DFT results

[mBJ] Li2TaNbO6 (#44): theoretical band gap = 3.75 eV
[HSE] CuFe2(AsO4)2(OH)2 (#2): theoretical band gap = 3.90 eV
[r²SCAN] Ga2Mo3N6 (#63): theoretical band gap = 0.29 eV
[r²SCAN0] Ba2ScAgO4 (#123): theoretical band gap = 4.07 eV
[vdW-DF3-opt2] Ba4N2HBr (#166), +0.75% biaxial strain in the (0001) plane: theoretical band gap = 1.07 eV
[HSE] Ba2ZnSe3 (Pnma): theoretical band gap = 2.62 eV
[HSE] KNb3O8 (Pmmn): theoretical band gap = 4.11 eV; vs experimental value: KNb3O8 (Cmcm): optical gap = 3.7 eV (at an unstated temperature, on a powder)
[HSE] Ga3NPSb (P3m1), at 4 GPa: theoretical band gap = 0.00 eV
[HSE] Ca2BiAt (#166): theoretical band gap = 1.29 eV
[r²SCANh] NaAgAl2S4 (#7): theoretical band gap = 3.67 eV
[HSE] C12H11Br2NO4 (#2): theoretical band gap = 4.26 eV
[r²SCAN] PtAu5 (#12): theoretical band gap = 0.00 eV
[r²SCAN+rVV10] Rb2KCaCl5 (Immm): theoretical band gap = 4.95 eV
[r²SCAN] TaZr2Si3C6 (P3m1): theoretical band gap = 0.00 eV
[HSE] NbMn2O6 (#12): theoretical band gap = 0.00 eV
[G0W0 with spin-orbit coupling] cristobalite-type BAsO4 (I-4): theoretical band gap = 8.30 eV
[HSE] Sr6La2Al5Ta3O24 (#166): theoretical band gap = 5.05 eV
[r²SCAN+D3(BJ)] ilmenite-type ZnGeO3 (R-3), +3% biaxial strain in the (11-20) plane: theoretical band gap = 2.89 eV
[HSE] MgSiTeO6 (#163): theoretical band gap = 5.22 eV
[HSE] Cs2NpCl4F2 (C2/m): theoretical band gap = 3.94 eV
[HSE] TaTcIrIn (#131): theoretical band gap = 0.00 eV
[HSE] BaBeO2 (Fmmm): theoretical band gap = 4.51 eV
[r²SCAN] Li2GaGeS4 (#31): theoretical band gap = 0.00 eV
[rVV10] MnGaGe (#129), -1.2% biaxial strain in the (100) plane: theoretical band gap = 0.00 eV
[r²SCAN] CaFe2Al3 (#63): theoretical band gap = 0.00 eV
[HSE] SrPrCuTe3 (Cmcm) (remark: 4f levels left out): theoretical band gap = 1.11 eV
[r²SCAN] HgWS2 (P-6m2): theoretical band gap = 0.06 eV
[DFT-LDA] ZrCuAg (#129), on the lattice of ZrPdAg: theoretical band gap = 0.00 eV
[HSE] Ba2TaN3 (C2/c): theoretical band gap = 2.99 eV
[r²SCAN+U] CuCoScF7 (#36): theoretical band gap = 1.82 eV
[r²SCAN] ScTlTe2O8 (#164): theoretical band gap = 3.07 eV
[r²SCAN] Zr6ZnSb2 (#189): theoretical band gap = 0.00 eV